Calculated properties

[HISS] ordered Sc₀.₆Al₀.₄N in C2/m: calculated smallest direct gap = 3.358 eV
[r2SCAN+D3(BJ)] Sb₂S₂Se in R3m: calculated smallest direct gap = 0.478 eV; vs experimental value: Sb2S2Se (alloy, Pnma): band gap 1.42 eV (film, optical transmission)